r²SCAN run on TlAgAl₂Si₂O₈ (R3, rhombohedral), temperature: 300 finished: c-axis κ_lat at 300 K from first-principles Boltzmann transport (r²SCAN) = 1.10 W/(m·K)
r2SCAN+rVV10 run on CdSeS (P2₁3, cubic), temperature: 300 finished: c-axis κ_lat at 300 K from first-principles Boltzmann transport (r²SCAN) = 2.09 W/(m·K)
r2SCAN+rVV10 run on HfSe₃ (P2₁/m, monoclinic), temperature: 300 finished: c-axis κ_lat at 300 K from first-principles Boltzmann transport (r²SCAN) = 0.92 W/(m·K)
r²SCAN run on wurtzite ZnSe, temperature: 300, grain: 1 finished: c-axis κ_lat at 300 K from first-principles Boltzmann transport (r²SCAN) = 17.51 W/(m·K) [measured: ZnSe (F-43m): thermal conductivity 17.31 W/(m K) (295 K, photopyroelectric diffusivity and effusivity)]